DFT results

| formula | space group | case | experiment | functional | remark | result |
|---|---|---|---|---|---|---|
| tetragonal La₂Ni₄SnSb₃ | #115 | - | - | r²SCAN | - | density 8.22 g/cm³ |
| tetragonal Zr₂Pd₃Cd | #99 | - | - | r²SCAN | - | density 9.42 g/cm³; energy above competing phases 4 meV/atom; cohesive energy 4.79 eV/atom; states at Fermi level 0.48 per eV per atom |
| cubic ordered BaHf₀.₈₇₅Ti₀.₁₂₅O₃ | #221 | - | - | r²SCAN | - | density 8.04 g/cm³; energy above competing phases 6 meV/atom; cohesive energy 6.96 eV/atom |
| monoclinic Ni₂FeCrO₅ | #12 | - | - | r2SCAN+U | - | density 5.57 g/cm³ |
| NaLiS | Pnma | - | - | r2SCAN+rVV10 | - | density 2.04 g/cm³; energy above competing phases -15 meV/atom; cohesive energy 3.35 eV/atom |
| orthorhombic GdNbSiN₄ | #63 | - | - | r²SCAN | - | density 7.23 g/cm³; energy above competing phases 177 meV/atom; cohesive energy 6.15 eV/atom; states at Fermi level 0.03 per eV per atom |
| FeCoB | Fmmm | - | - | r²SCAN | - | density 7.87 g/cm³; energy above competing phases 45 meV/atom; cohesive energy 5.41 eV/atom; states at Fermi level 0.51 per eV per atom |
| orthorhombic ZrIrPtNi | #47 | - | - | r²SCAN | - | density 14.88 g/cm³; mean distance to the nearest neighbour 2.731 Å; lattice constant a 3.839 Å; lattice constant b 3.887 Å; mean distance from the Zr site to its 12 nearest neighbours 2.768 Å |
| rhombohedral Ti₄C₃ | #166 | - | - | PBEsol | - | density 4.80 g/cm³; energy above competing phases 62 meV/atom; states at Fermi level 0.53 per eV per atom |
| amorphous Si75La25 oxynitride with 67% N | - | - | - | r2SCAN+rVV10 | a learned potential made the glass | density 4.10 g/cm³ |
| KIn3Ta3WO12 | Cm | - | - | r²SCAN | - | density 7.32 g/cm³; cohesive energy 6.10 eV/atom; states at Fermi level 0.153 per eV per atom |
| trigonal Sc₂O₂Se | #164 | - | - | r²SCAN | - | density 4.627 g/cm³; mean distance to the nearest neighbour 2.270 Å; lattice constant a 3.589 Å; lattice constant c 6.463 Å; mean distance from the Se site to its 6 nearest neighbours 2.817 Å |
| cubic SrLaFeTiO₆ | #216 | - | - | r2SCAN+U | - | density 5.87 g/cm³ |
| monoclinic CrV₂Te₄ | #12 | - | - | r²SCAN | - | density 6.40 g/cm³; energy above competing phases 18 meV/atom; cohesive energy 3.67 eV/atom; states at Fermi level 0.38 per eV per atom |
| anhydrite (CaSO4) | Cmcm | - | density = 3 g/cm³ (anhydrite), cohesive energy = 2887.8 kJ/mol, or 4.9883 eV per atom (298 K, enthalpy of atomisation at 298.15 K) | r²SCAN | - | density 2.97 g/cm³; energy above competing phases -255 meV/atom; cohesive energy 5.10 eV/atom |
| SrCa2Zn | P4mm | - | - | r²SCAN | - | density 2.684 g/cm³; mean distance to the nearest neighbour 3.405 Å; lattice constant a 3.880 Å; lattice constant c 9.584 Å; mean distance from the Zn site to its 8 nearest neighbours 3.279 Å |
| orthorhombic Ca₂SnS₃O | #26 | - | - | HSE06 | - | density 3.619 g/cm³; mean distance to the nearest neighbour 2.457 Å; lattice constant a 3.709 Å; lattice constant b 6.587 Å; lattice constant c 11.68 Å; mean distance from O to its nearest neighbour 2.296 Å |
| Na2SiO3 | Cmc21 | - | density = 2.61 g/cm³ (orthorhombic, 293 K), a = 10.43, b = 6.02, c = 4.81 Å (diffraction, on the paper's own axes) | HSE06 | - | density 2.618 g/cm³; mean distance to the nearest neighbour 1.844 Å; lattice constant a 10.54 Å; lattice constant b 6.094 Å; lattice constant c 4.821 Å; mean distance from Si to its 4 nearest neighbours 1.637 Å |
| NaCl-type GdN | - | - | density = 9.1 g/cm³ (NaCl type) | r2SCAN+rVV10 | - | density 9.33 g/cm³; energy above competing phases -509 meV/atom; cohesive energy 6.41 eV/atom; states at Fermi level 0.03 per eV per atom |
| Zr4Mn4Si7 | I4/mmm | - | - | r²SCAN | - | density 5.84 g/cm³ |
| chalcopyrite CdSiAs₂ | - | - | density = 5.117 g/cm³ (chalcopyrite, X-ray) | r2SCAN+rVV10 | - | density 5.09 g/cm³; energy above competing phases -49 meV/atom; cohesive energy 3.26 eV/atom |
| orthorhombic Sb₃AsS₆ | #26 | - | - | r2SCAN+rVV10 | - | density 4.37 g/cm³; energy above competing phases 19 meV/atom; cohesive energy 3.23 eV/atom |
| monoclinic Ag₇V₈O₂₄ | #5 | - | - | r²SCAN | - | density 4.54 g/cm³; energy above competing phases 20 meV/atom; cohesive energy 5.09 eV/atom; states at Fermi level 0.26 per eV per atom |
| CuAu-ordered CuInS₂ | - | - | CuInS2 (tetragonal, I-42d): density = 4.73 g/cm³ | r²SCAN | - | density 4.74 g/cm³; energy above competing phases -42 meV/atom; cohesive energy 3.69 eV/atom |
| hexagonal Lu₅Ge₃ | #193 | - | - | r²SCAN | - | density 9.97 g/cm³; energy above competing phases -65 meV/atom; cohesive energy 5.03 eV/atom; states at Fermi level 0.43 per eV per atom |
| U5Ge4 | P63/mcm | - | - | r²SCAN | - | density 11.81 g/cm³; energy above competing phases -33 meV/atom; cohesive energy 5.14 eV/atom; states at Fermi level 0.85 per eV per atom |
| Tb2Fe2NiSi5 | Ibam | - | - | r²SCAN | - | density 6.95 g/cm³; energy above competing phases 52 meV/atom; states at Fermi level 0.38 per eV per atom |
| tetragonal Mg₈OsAu₈Sn₁₀ | #119 | - | - | PBEsol | - | density 8.73 g/cm³; states at Fermi level 0.42 per eV per atom |
| CaCoCrWSe6 | P-31c | - | - | r²SCAN | - | density 5.66 g/cm³; energy above competing phases 198 meV/atom; cohesive energy 4.09 eV/atom; states at Fermi level 0.36 per eV per atom |
| monoclinic AgAlGeSe₂S₂ | #5 | - | - | r²SCAN | - | density 4.284 g/cm³; mean distance to the nearest neighbour 2.328 Å; lattice constant a 8.050 Å; lattice constant b 10.07 Å; lattice constant c 5.652 Å; β of the conventional cell 133.4 ° |
| amorphous Ni–W–Zr (67 at.% Ni, 17 at.% W and 16 at.% Zr) | - | - | - | r²SCAN | a learned potential made the glass; some cells are partly ordered | density 10.7 g/cm³ |
| ZnV1.5Fe0.5O4 | I41/a | random alloy | - | r2SCAN+U | - | density 5.20 g/cm³ |